Simulation summary

orthorhombic CoMnY (space group Imma, orthorhombic) / r²SCAN / ratio of absorption cross-section to particle volume for a small sphere suspended in water at wavelengths of 400 to 700 nm: 16 μm²/μm³ / ratio of absorption cross-section to particle volume for a small sphere suspended in water at wavelengths of 700 to 1350 nm: 4.5 μm²/μm³
Mg2MnWO6 (space group P21/c) / r2SCAN+U / distance to the convex hull: 70 meV per atom / mass density: 5.95 g cm⁻³
tetragonal Ge₂LaRu₂(100) (space group I4/mmm, tetragonal), 8.5 Å thick / LDA (remark: doubtful: it includes the strain energy of another functional's geometry) / surface energy γ: 2.06 J m-2
rhombohedral CrFe₃O₈Zn₂ (space group R3̄m, rhombohedral) / r2SCAN+U / electron density-of-states effective mass: 4.3 m_0 / effective density of states in the conduction band at room temperature: 2.3e+20 cm⁻³ / ΔE to next CB (same spin): 0.00 eV / energy of the opposite-spin conduction band minimum above the CBM: 1.61 eV / hole mass: 3.0 m_0 / density of states effective mass of holes: 4.2 m_0
amorphous (MgO)₀.₄₇₉(Al₂O₃)₀.₂₂₇(HfO₂)₀.₂₉₄ / r²SCAN (remark: a learned potential made the glass) / static k value: 11.662
tetragonal Ba₂F₂GeTe₂ (space group P4̄m2, tetragonal) / r2SCAN+rVV10 shifted to the HSE06 gap / n∞: 2.67 / ion-clamped dielectric constant: 7.14 / index of refraction n for 589 nm light: 3.31 / birefringence Δn at long wavelengths: 0.068 / birefringence at 589 nm: 0.381 / direct absorption edge (α = 1 μm⁻¹): 1.69 eV
cubic AuIrY₂ (space group Fm3̄m, cubic) / r²SCAN / density of states at the Fermi energy: 0.51 per eV per atom
monolayer ZrS2 on Sc(0001) / r2SCAN+rVV10 with HSE06 band edges (remark: the sheet didn't stay whole; this method failed a lab check: a barrier's change between two contacts, against spectra) / n-type barrier height: 0.523 eV / p-type barrier height: 1.463 eV
monoclinic GaN₅O₁₄ (space group C2, monoclinic) / r2SCAN+rVV10 / average volume per atom: 12.1 A^3/atom; vs experiment: volume = 12.78 Å³/atom (173 K, diffraction)
tetragonal Ba₂MnO₂P₂Zn₂ (space group I4/mmm, tetragonal) / r²SCAN / average volume per atom: 18.5 A^3/atom
tetragonal Al₂Ru (space group I4/mmm, tetragonal), [110] axis strained by -2.25%, remaining dimensions unchanged / r²SCAN / wavenumber of the lowest-lying optical phonon at the Brillouin zone centre (negative if imaginary): 264.7 1/cm
tetragonal Al₁₇Fe₄Si₆Yb₅ (space group P4/mmm, tetragonal) / r²SCAN / shear modulus: 69.2 GPa / modulus of elasticity in tension: 166 GPa / Poisson's ratio: 0.20 / mass density: 5.49 g cm⁻³ / bulk modulus of elasticity: 91.0 GPa / Ranganathan–Ostoja-Starzewski anisotropy index: 0.18